Simulation summary

ZnGeN2 (zinc germanium dinitride) in Ima2 was studied in PBEsol, where its E_f equals 0.13 eV atom⁻¹. Zr3Ir in I-42m was studied in r2SCAN+rVV10, where its crystal density equals 9.40 g/cm3, its energy relative to competing phases equals -3 meV atom⁻¹, its atomisation energy per atom equals 6.94 eV atom⁻¹ and its density of states at the Fermi energy equals 1.00 per eV per atom. TlRhSn2S6 in C2/m was studied in HSE06, where its calculated smallest valence-to-conduction band separation at the same k-point equals 1.85 eV. Within r2SCAN, fluorite-type AuGa2 (biaxially strained by +3% in the (001) plane, cell otherwise fixed) is found to have an intrinsic resistivity at 300 K of 11.9 uOhm cm. When unstrained AuGa2 (Fm-3m) is measured, the resistivity is 12.9 μΩ cm (293 K, quoted from Jan and Pearson). Within PBEsol, rock-salt zirconium(IV) carbide in Fm-3m is found to have a stiffness matrix element C44 of 155.7 GPa, a ν (Hill average) of 0.209, a longitudinal wave velocity of the polycrystalline aggregate of 8.312 km/s, a transverse elastic wave velocity in the polycrystal of 5.041 km/s and a Debye temperature from elastic wave velocities of 710.0 K. As measured, ZrC (Fm-3m) has a C44 of 159.3 GPa (cubic, single crystal, 298 K), a Poisson's ratio of 0.19 (298 K), a longitudinal speed of sound of 8.24 km/s (298 K) and a Debye temperature of 587 K (diffraction). Within PBE, Re3S3I2Cl in P-1 is found to have a net spin moment of 0.00 μ_B/atom. Within r2SCAN, Ca2MgCd in P4/mmm is found to have a volume of 29.5 A^3/atom. Within HSE06@PBE, LiAsO3 (lithium metaarsenate) in R-3c is found to have a calculated band gap of 4.26 eV. Within r2SCAN+D4, Ga4GeSiS4 in R3m is found to have a crystal density of 3.88 g/cm3. half-Heusler NbRuSb in F-43m was studied in r2SCAN, where its net spin moment equals 0.00 μ_B/atom. A sheet of Sn2GeSe6 in P-31m (2 layers) was studied in PBE+D3(BJ), where its cleavage energy equals 0.37 J/m2. A neutral nitrogen vacancy (next to 3 Si) in Zr3Si3N8 in R3 (calculated in a cell of 28 atoms) was studied in r2SCAN, where its net spin magnetisation per cell equals 0.999 μB and its largest on-site spin moment equals 0.083 μB. K3TeCl in Pnma was studied in r2SCAN+rVV10, where its volume equals 38.1 A^3/atom. ZnSiTe3 in C222 was studied in vdW-DF3-opt2, where its crystal density equals 5.14 g/cm3. Within PET-MAD-S 1.6 (machine-learned potential), hexagonal close-packed rhenium (-1.2% (0001) biaxial strain) is found to have a lowest optical-branch frequency at the BZ center (negative for an imaginary mode) of 116.4 1/cm. Within r2SCAN+rVV10, AgLuTe2 in R-3m is found to have a net spin moment of 0.00 μ_B/atom. Al3PAs2 in P3m1 (+1.2% biaxial strain in the (0001) plane) was studied in HSE06, where its calculated band gap equals 2.17 eV. CsAu3S2 in P-3m1 was studied in r2SCAN+rVV10, where its calculated band gap equals 2.20 eV. Within r2SCAN, LiRhSb in P4/nmm is found to have a crystal density of 6.99 g/cm3, an energy relative to competing phases of 10 meV atom⁻¹, an atomisation energy per atom of 3.81 eV atom⁻¹ and a density of states at the Fermi energy of 0.56 per eV per atom. Within PBEsol, RhBe3 in Pmmn is found to have a crystal density of 5.85 g/cm3 and a density of states at the Fermi energy of 0.31 per eV per atom. The (0001) facet of alpha-quartz germanium oxide (t_film = 11.5 Å) was studied in HSE06@PBE, where its conduction band minimum below the vacuum level equals 4.60 eV. TaCo2Ni in C2/m was studied in r2SCAN, where its volume equals 11.9 A^3/atom. Within PBEsol, GaAl2Sb2As in I-4m2 is found to have a volume of 26.8 A^3/atom. full-Heusler Co2VSi (double counting: fixed, kelvin: 600) was studied in PBEsol+DMFT at 600 K with a fixed double counting, paramagnetic, where its DMFT gap in the paramagnetic phase equals 0.0 eV, its DMFT mass enhancement equals 1.9, its γ_DMFT per f.u. equals 39.6 mJ/(mol K²), its maximum persistent local moment μ_loc (one Cartesian component, paramagnetic DMFT) equals 0.6 μB and its maximum instantaneous local moment along a single axis (DMFT) equals 1.84 μB. Within r2SCAN, CsSbN2 in C2/c is found to have an E_f of 0.30 eV atom⁻¹. Zn4In3N5F2 in I-4m2 was studied in r2SCAN+rVV10, where its crystal density equals 6.15 g/cm3, its energy relative to competing phases equals 19 meV atom⁻¹ and its atomisation energy per atom equals 3.52 eV atom⁻¹. B2 LiTl (wavelength: 532, thickness: 10) was studied in r2SCAN, for the best-conducting or the mean polarisation, where its ħω_p of the lowest plasmon (most conductive polarisation or polarisation average) equals 10.34 eV. Al3Sc with 5% Nb for Sc was studied in PBE, where its APB energy on the glide plane equals 449 mJ/m², its γ_APB (cross-slip plane) equals 296 mJ/m² and its lattice parameter change on solute addition equals -0.677 %. NaLaRhH6 in Pmmm was studied in r2SCAN+rVV10, where its charge-current spin polarization P_j (majority spin positive) equals 0.0 %, its root-mean-square Fermi speed ⟨v_F²⟩^(1/2) equals 8.22 10⁵ m/s, its smallest principal value of the plasma frequency tensor equals 0.90 eV, its ρλ equals 39.5 10⁻¹⁶ Ω m², its ρλ along the best axis equals 15.5 10⁻¹⁶ Ω m² and its (ρλ)_max (worst axis) equals 246.6 10⁻¹⁶ Ω m². Within r2SCAN+rVV10, CoF3·2H2O in C2/m is found to have a calculated smallest valence-to-conduction band separation at the same k-point of 1.37 eV. Within r2SCAN, LuZr2Pt2 in P42/mnm is found to have a crystal density of 12.16 g/cm3, an atomisation energy per atom of 6.38 eV atom⁻¹ and a density of states at the Fermi energy of 0.91 per eV per atom. Within r2SCAN, LuPd2Au in I-4m2 is found to have a volume of 17.3 A^3/atom.